Computed values

Crystal, Space group, Case, Theory, Remark, Result, observed
MgZr2I4Cl2, P-3m1, temperature: 300, r2SCAN+rVV10, -, "Γ_4ph/Γ_total of heat-carrying phonons at room temperature (r2SCAN, BTE) 6 %; phonon mean free path at 50% cumulative lattice thermal conductivity at room temperature (BTE, r2SCAN) 51.7 nm", -
thallium silver copper sulfide Tl2AgCuS2, "P2_1/m, monoclinic", -, "r2SCAN, of the electrons alone, at long wavelengths", -, refractive index (RI) 3.288; linear birefringence 0.499, -
sodium lutetium sulfide, "R-3m, rhombohedral", compare: mixture, PBE against the same mixture, -, E(compound) − E(competing-phase mixture) in DFT-PBE -154 meV per atom, -
spinel cadmium aluminum selenide, -, -, r2SCAN, -, density 4.99 g/cm^3; energy above the convex hull of competing phases 58 meV per atom; cohesive energy Ec 3.54 eV/atom, "density 5.13 g/cm³ (spinel, high-pressure phase, made at 4.5 GPa and 400 C, X-ray density)"
calcium iridium oxide Ca3IrO6, "R-3c, rhombohedral", -, r2SCAN, -, E_form -2.33 eV/atom, -
cadmium orthovanadate, "C2/m, monoclinic", -, r2SCAN, -, density 5.49 g/cm^3; energy above the convex hull of competing phases -4 meV per atom; cohesive energy Ec 4.75 eV/atom, -
YTiGa intermetallic, "P4/nmm, tetragonal", -, r2SCAN, "doubtful: the average over energy may be far from the value at the Fermi level itself, and can even change the other way", density of states within about 0.2 eV of the Fermi energy 0.964 states/eV per atom, -
beryllium, "P6_3/mmc, hexagonal", under biaxial strain of -0.75% in the (10-10) plane, MACE-MPA-0 (machine-learned potential), -, strain energy 1.059 meV per atom; avg. in-plane stress (+ = tension) -2.966 GPa, -
LiBaSb, Pnma, -, r2SCAN+rVV10, -, volume 30.5 Å³/atom, "LiBaSb (P63/mmc): volume 31.22 Å³/atom (293 K, diffraction)"
C15 PrOs2, -, -, PBE, 4f moments left out, total magnetic moment per atom 0.00 Bohr magnetons per atom, PrOs2 (P63/mmc): saturation moment per atom 0.487 μB
ReSTe, "P6_3mc, hexagonal", "2D slab, 2-layer slab", PBE+rVV10L, -, energy of cleavage 0.42 J m-2, -
lithium fluoride, -, "ε_[001] = +1%, uniaxial", PBEsol, -, frequency of the lowest Γ-point optical mode (negative values denote imaginary frequencies) 284.7 cm⁻¹; average lattice thermal conductivity at room temperature 13.14 W/(m K); κL perpendicular to c at room temperature 13.44 W/(m K); lattice thermal conductivity parallel to c (300 K) 12.54 W/(m K); direction-averaged lattice contribution to the thermal conductivity at room temperature with every element isotopically pure 13.22 W/(m K), "LiF (Fm-3m): thermal conductivity 10.4 W/(m K) (single crystal, 309 K, air grown); unstrained LiF (Fm-3m): thermal conductivity 11.3 W/(m K) (300 K), thermal conductivity 0.1 W/(cm K) (273 K, lattice part, isotopically pure 7Li)"